Computed values

r2SCAN predicts that Sc₃Sn (space group I4/mmm, #139) has a states at the Fermi level per eV per atom of its element (Sc 3d) of 1.11, a states at the Fermi level per eV per atom of its element (Sn 5s) of 0.009 and a states at the Fermi level per eV per atom of its element (Sn 5p) of 0.14.
PBEsol gives CoAu₃ (space group R3̄m, #166) a calculated band gap of 0.0 eV.
PBEsol gives ScTi2Co (space group P21/m) a formation energy of -0.2 eV per atom.
r2SCAN predicts that Pt2AuTe3 (space group P-3m1) has an elastic constant (C11) of 115 GPa, an elastic constant (C12) of 50.2 GPa, an elastic constant (C13) of 50.4 GPa, an elastic constant (C33) of 81.3 GPa, an elastic constant (C44) of 14.4 GPa and an elastic constant (C14) of 7.2 GPa.
revTPSS gives ZrSiS (zirconium silicon sulfide) (space group P4/nmm, #129) an isotropic shear modulus of 97.1 GPa, an isotropic Young's modulus of 235 GPa, an isotropic Poisson's ratio of 0.213, an elastic constant C11 of 266 GPa, an elastic constant C12 of 80.3 GPa and an elastic constant C13 of 81.2 GPa.
r2SCAN predicts that Y₂S₃ (yttrium(III) sulfide) (space group Pnma, #62) has a nearest neighbours (Y–S) of 2.74 Å.
r2SCAN predicts that YCu₃O₄(100) surface (space group Pm3̄n, #223) (outermost layer half a plane of YCu₂, subsurface CuO₄) has an outer atoms move out from slab middle (Y) of -0.22 Å.
r2SCAN gives Mo₃FeNiN (space group P2₁3, #198) a magnetisation of 0.44 T and a spin polarisation at Fermi level of -12 %.
HSE06 + SOC predicts that conduction-band electrons in BaLaAuSeS₂ (space group Cmcm, #63) has a Seebeck coefficient at 900 K (doping 1e+18 per cm³) of -669 μV/K, a Seebeck coefficient at 900 K (doping 1e+19 per cm³) of -471 μV/K, a Seebeck coefficient at 900 K (doping 1e+20 per cm³) of -277 μV/K and a Seebeck coefficient at 900 K (doping 1e+21 per cm³) of -104 μV/K.
r²SCAN+rVV10 with HSE06 band edges gives Pnnm FeP2(101) on I-4 Cu2ZnSnS4(100) a valence offset (film less substrate) of 0.221 eV and a conduction offset (film less substrate) of 0.506 eV.
r2SCAN predicts that Ti₂Pd₂Cu₃ (space group C2/m, #12) has a field gradient Vzz (Ti) of 1.42 ×10²¹ V/m², a field gradient's asymmetry (Ti) of 0.20, a quadrupole coupling size (Ti) of 8.50 MHz, a highest NQR line (Ti) of 1.81 MHz, a field gradient Vzz (Pd) of -3.43 ×10²¹ V/m² and a field gradient's asymmetry (Pd) of 0.93.
HSE06 predicts that Ba₂Pa(SH)S₄ (space group Cmc2₁, #36) has a calculated least direct gap of 2.49 eV, a calculated band gap with spin-orbit coupling of 2.35 eV and a calculated least direct gap with spin-orbit coupling of 2.44 eV.
r²SCAN+rVV10 predicts that ZrNBr (space group Pmmn) (at 300 K) has a frequency below which heat is carried in 100 nm grains (50%) of 118 cm-1 and a frequency below which heat is carried in 100 nm grains (90%) of 511 cm-1.
r²SCAN+U predicts that RbCuCoO₂ (space group P4̄2₁m, #113) has a magnetic moment of 0.0 μB per atom.
r2SCAN gives TiNbN₂ (space group P4/mmm, #123) a density of 6.90 g/cm³, an energy above competing phases of 119 meV/atom, a cohesive energy of 6.69 eV/atom and a states at Fermi level of 0.44 per eV per atom.
r²SCAN with HSE06 band edges predicts that a Cl atom occupying a N lattice site (Cl_N) in sinoite (disilicon dinitride oxide) (Δμ at the growth limit of lowest defect ΔHf) has a formation energy with Fermi level in mid gap of 5.02 eV.
r²SCAN+U and HSE06 predicts that BaFe₄O₇ (space group P6₃/m, #176) has a highest polar longitudinal frequency of 811 cm-1.
PBEsol gives GeTeF₆ (space group R3̄, #148) an electron effective mass of 0.32 electron masses.
PBEsol gives RbRhTe₂ (space group R3̄m, #166) an elastic constant C13 of 27.43 GPa, an elastic constant C33 of 53.33 GPa, an elastic constant C44 of 21.93 GPa, a Poisson's ratio (Hill average) of 0.276, a longitudinal speed of sound in a polycrystal of 3.462 km/s and a transverse speed of sound in a polycrystal of 1.925 km/s.
r2SCAN predicts that V₆MoAl (space group Amm2, #38) has a states at the Fermi level per eV per atom of its element (V 3d) of 1.22, a states at the Fermi level per eV per atom of its element (Mo 4d) of 0.51 and a states at the Fermi level per eV per atom of its element (Al 3p) of 0.31.
r²SCAN+rVV10 predicts that HgCd5Cl12 (space group C2/m) has a mean Bader charge (Hg) of 0.95 e, a mean Bader charge (Cd) of 1.21 e and a mean Bader charge (Cl) of -0.58 e.
r²SCAN+rVV10 gives a neutral vacant I site (Va_I) in Ba₂AuI₃ (space group P2₁/m, #11) (iodine-rich environment) a formation energy of 3.3 eV.
r2SCAN predicts that Y2MgNi (space group P4/mmm) has a wavelength (dip in reflectance) of 630 nm and a reflectance (dip in reflectance) of 50 %.
r2SCAN predicts that MoN₂ (molybdenum dinitride) (space group P6₃/mmc, #194) has a gap slope with pressure of -1.1 meV/GPa, a calculated gap slope with log volume of 0.36 eV, a calculated least direct gap slope with log volume of -2.94 eV and a hydrostatic bulk modulus of 337 GPa. In experiments on MoN2 (3-layer polytype, R3m), the bulk modulus is 77 GPa (powder, 300 K, synchrotron XRD in diamond-anvil cell).